r2SCAN+rVV10 gives CdSiN$_2$ in Pna2$_1$, #33 an atomic volume of 12 A^3/atom.
r²SCAN predicts that BaRh$_2$Al$_5$ in Immm, #71 has an electric field gradient V$_{zz}$ at Ba of 9.17 ×10²¹ V/m², a η of the EFG at Ba of 0.61, a modulus of the barium nuclear quadrupole coupling e²Qq/h of 52.3 MHz, a maximum barium nuclear quadrupole resonance (NQR) frequency of 27.7 MHz, an electric field gradient V$_{zz}$ at Rh of -1.34 ×10²¹ V/m² and a η of the EFG at Rh of 0.53.
r²SCAN gives La$_2$Ir$_3$Ge$_5$ (021) in Ibam, #72 (La$_2$Ir$_3$Ge$_5$ termination above La$_2$Ir$_3$Ge$_5$) a WF of 4.0 eV.
dielectric-dependent hybrid r2SCAN gives LaScO3 in Pnma a calculated E$_{CBM}$ − E$_{VBM}$ with spin-orbit coupling of 6.67 eV. In the lab, LaScO3 (Pnma) shows a band gap of 6.0 eV (onset of optical conductivity).
r²SCAN gives CaMg2P2 in P-3m1 (at 300 K) a phonon thermal conductivity along the a axis of 8.7 W/m-K, a b-axis lattice thermal conductivity of 8.7 W/m-K and a lattice thermal conductivity along the c axis of 7.6 W/m-K.
r²SCAN gives Ta2AlB in P63/mmc a ΔH$_f$ of -0.5 eV/atom.
r²SCAN predicts that YZn$_{17}$Al in R3m, #160 has a reflectance at 450 nm of 74 %, a reflectance at 550 nm of 73 %, a reflectance at 633 nm of 70 % and a reflectance at 650 nm of 70 %.
r2SCAN+rVV10 predicts that hcp Xe in P63/mmc has an ab-plane hole mass of 3.8 m0 and an effective mass of holes in the c direction of 3.4 m0.
r²SCAN predicts that Ca$_2$Pd$_3$ZnAs$_4$ in P$\bar{4}$m2, #115 has an interband contribution to ε$_2$ at 3 eV of 9.4 and an interband contribution to ε$_2$ at 5 eV of 8.0.
r²SCAN predicts that Sr$_2$CuZn$_7$ in P$\bar{4}$m2, #115 has a ħω_p of 5.31 eV, a Fermi-surface rms average of v$_F$ of 6.66 ×10⁵ m/s, a ρ$_0$ × λ of 12.5 ×10⁻¹⁶ Ω m², a ħω_p,min of 4.62 eV, an ω$_p$,max of 5.62 eV and a figure of merit ρλ along the optimal transport axis of 10.7 ×10⁻¹⁶ Ω m².
r2SCAN shifted to the HSE06 gap gives YCrS$_3$ in Pnma, #62 a calculated optical absorption onset relative to E$_g$ of 0.57 eV, a direct optical absorption onset E$_{onset}$ at 10 μm⁻¹ of 2.19 eV, a direct absorption coefficient at 589 nm of 6.8 per μm and an ideal solar cell efficiency η (thickness L = 0.5 μm, direct absorption) of 19.1 %.
r²SCAN gives Ba$_3$SrTe$_2$O$_9$ in P$\bar{3}$m1, #164 a L* of 36, a color coordinate a* of 21, a b* of 5 and a C* (CIELAB color) of 21.